Simulation summary

1. InPO₄·2H₂O (P2₁/c, no. 14): r²SCAN (remark: without LO-TO splitting) highest phonon wavenumber at q = 0 (without LO–TO splitting) 3447 cm⁻¹
2. AlZn₃ (R3̄m, no. 166): HSE (remark: doubtful: it relaxed to a cell whose proportions differ from the given one's by over 8%; without LO-TO splitting) highest phonon wavenumber at q = 0 (without LO–TO splitting) 284 cm⁻¹
3. Ta₂NbW₅ (Pmm2, no. 25): GGA-PBEsol (remark: without LO-TO splitting) highest phonon wavenumber at q = 0 (without LO–TO splitting) 260 cm⁻¹
4. monoclinic Cu2GeS3 (Cc): r²SCAN (remark: without LO-TO splitting) highest phonon wavenumber at q = 0 (without LO–TO splitting) 398 cm⁻¹
5. wurtzite gallium mononitride, strained +4.5% in shear between [0001] and [11̄00]: GGA-PBEsol (remark: without LO-TO splitting) highest phonon wavenumber at q = 0 (without LO–TO splitting) 677 cm⁻¹; vs lab value: unstrained GaN (P63mc): highest zone-centre phonon 692 cm⁻¹ (300 K, inelastic x-ray scattering)
6. tetragonal WO3 (P4/ncc), +1.5% uniaxial strain along [110]: PET-OMAD-S (machine-learned potential) (remark: without LO-TO splitting) highest phonon wavenumber at q = 0 (without LO–TO splitting) 1039 cm⁻¹
7. AlGaSnI₆ (R3, no. 146), uniaxially strained by +1% along [11̄00], zero transverse strain: PET-OMat-S+D3(BJ) (machine-learned potential) (remark: without LO-TO splitting) highest phonon wavenumber at q = 0 (without LO–TO splitting) 365 cm⁻¹
8. RbBa2SiO4F (I4/mcm): r²SCAN (remark: without LO-TO splitting) highest phonon wavenumber at q = 0 (without LO–TO splitting) 890 cm⁻¹